DFT results

| Formula | Space group | System | Functional | Remark | Result | expt. |
|---|---|---|---|---|---|---|
| In2Sc2Ni | Fmmm, no. 69 | - | HSE | doubtful: the k-mesh, or the interpolation on it, may be too coarse | cell volume per atom 20.5 Å3/atom | - |
| glassy Si10B52N15H23 (ρ = 2.345 g/cm³) | - | - | r2SCAN+rVV10 | a learned potential made the glass | hydrostatic pressure 6.7 GPa | - |
| CoNi4Ir2 | C2/m, no. 12 | - | r²SCAN | - | DOS at the Fermi level (SOC included) 0.93 per eV per atom; E_coh (SOC) 5.09 eV atom⁻¹ | - |
| alpha-As2Te3 | C2/m | (201) surface, ending in Te over Te and As, from the bulk band edges | r2SCAN+rVV10 | - | valence band maximum below the vacuum level 4.92 eV | - |
| ordered Mg0.75Hg0.25O | P3m1, no. 156 | - | PET-OMAD-S (machine-learned potential) | - | cell volume per atom 13.1 Å3/atom | - |
| Sr6N3HI2 | P-3m1 | - | r2SCAN+rVV10 | - | electron DOS effective mass 1.9 m_e; CB effective density of states at 300 K 6.3e+19 per cm³; energy difference between the first and second conduction bands 0.02 eV; mh* 14 m_e; valence band DOS mass 25 m_e; effective density of states at the valence band edge at 300 K 3.2e+21 per cm³ | - |
| Y3Sc3IrTe2 | P-62m, no. 189 | - | r²SCAN | - | volume magnetization μ0M 0.061 T; degree of spin polarisation at the Fermi energy 2 % | - |
| ordered Hg0.75Zn0.25Se0.25Te0.75 | Pmm2, no. 25 | - | PET-MAD-S 1.6+D3(BJ) (machine-learned potential) | - | minimum optical phonon frequency ω_min at the Γ point (imaginary modes negative) 22.44 cm⁻¹ | - |
| ZrPd5Ga | P4/mmm, no. 123 | +1% uniaxial strain along [001] | PET-OMat-S (machine-learned potential) | - | cell volume per atom 16.6 Å3/atom | - |
| Zr3Mn4Ge4 | Immm | - | r2SCAN+DMFT at 600 K with a fixed double counting, paramagnetic, from the conductivity under 0.5 eV | - | DMFT plasma energy from the partial conductivity sum rule with a cutoff of 0.5 eV 3.26 eV | - |
| Li4H4Zn4C4SeO15 | Cm, no. 8 | - | HSE12 | - | theoretical maximum gap around the Fermi energy 4.797 eV; theoretical ε(lowest unoccupied) − ε(highest occupied) 4.797 eV | - |
| Ti6RuRh5 | Immm | - | r²SCAN | - | volume-normalized absorption cross section of a small nanosphere in water (400–700 nm) 9.8 μm²/μm³; volume-normalized absorption cross section of a small nanosphere in water (700–1350 nm) 6.7 μm²/μm³ | - |
| Ti3Ni2Rh | P4/mmm, no. 123 | - | r²SCAN | - | volume-normalized absorption cross section of a small nanosphere in water (400–700 nm) 11 μm²/μm³; volume-normalized absorption cross section of a small nanosphere in water (700–1350 nm) 6.6 μm²/μm³ | - |
| GaRhO3 | R-3 | - | r²SCAN | - | Vzz at the O nucleus -6.57 ×10²¹ V/m²; η of the EFG at O 0.39; O quadrupolar coupling constant CQ (absolute value) 4.07 MHz; frequency of the uppermost O NQR line 1.18 MHz | - |
| AcPt4Hg | F-43m, no. 216 | (100) facet | r²SCAN | - | surface formation energy 1.35 J m⁻² | - |
| demicheleite-(Cl) (BiSCl) | Pnma | - | r²SCAN | - | cell volume per atom 27.2 Å3/atom | volume 25.33 Å³/atom (diffraction) |
| TaNb2VN4 | Pmm2, no. 25 | +3% biaxial strain in the (001) plane, other dimensions held | r²SCAN | - | total energy per atom referenced to zero strain 45.99 meV per atom; average of the two in-plane principal stresses (tension taken as positive) 22.56 GPa | - |
| Hf2(CN2)N2 | P-3m1, no. 164 | Si replacing N, site 2c at 0 0 0.15 | HSE | further charges may be stable | (3+/+) CTL above the VBM 1.22 eV; (3+/+) CTL below the CBM 2.32 eV; (+/0) CTL above the VBM 2.11 eV; (+/0) CTL below the CBM 1.43 eV; (0/−) CTL above the VBM 2.25 eV; (0/−) CTL below the CBM 1.29 eV | - |
| ordered K1.5Li1.5P | P3m1, no. 156 | - | r²SCAN | - | ρ_calc 1.59 g cm⁻³; E_compound − E_competing phases 95 meV per atom; atomisation energy per atom 2.25 eV atom⁻¹ | - |
| ordered La3NSe1.5S0.5 | C2, no. 5 | - | GGA-PBEsol | - | minimum optical phonon frequency ω_min at the Γ point (imaginary modes negative) 36.39 cm⁻¹ | - |
| La2Sc2Pt2O | I4/mmm, no. 139 | - | r²SCAN | - | R at λ = 450 nm 36 %; R at λ = 550 nm 54 %; R at λ = 633 nm 51 %; R at λ = 650 nm 50 % | - |
| orthorhombic SrZrO3 | Pnma, no. 62 | CB electrons | r2SCAN with spin–orbit coupling | - | absolute Seebeck coefficient S(T = 300 K) at doping level N = 1e+18 cm⁻³ -506 μV K⁻¹; absolute Seebeck coefficient S(T = 300 K) at doping level N = 1e+19 cm⁻³ -315 μV K⁻¹; absolute Seebeck coefficient S(T = 300 K) at doping level N = 1e+20 cm⁻³ -162 μV K⁻¹; absolute Seebeck coefficient S(T = 300 K) at doping level N = 1e+21 cm⁻³ -66 μV K⁻¹ | - |
| Zr3Ni4Bi2Sb2 | I-42m, no. 121 | - | r²SCAN | - | square root of the c-axis mean-square displacement (MSD) of Sb at 298 K 0.078 Å; 298 K rms displacement ⟨u_⊥c²⟩^(1/2) of antimony atoms 0.064 Å | - |
| Rh(111) coating on SrO-terminated cubic perovskite-type SrTiO3(001) | - | - | r2SCAN+rVV10 | this method failed a lab check: a work of adhesion's change between two substrates | work of interfacial separation per unit area 1.03 J m⁻²; work of adhesion Wad (at most 2γ_metal) 1.03 J m⁻²; θc 128 ° | - |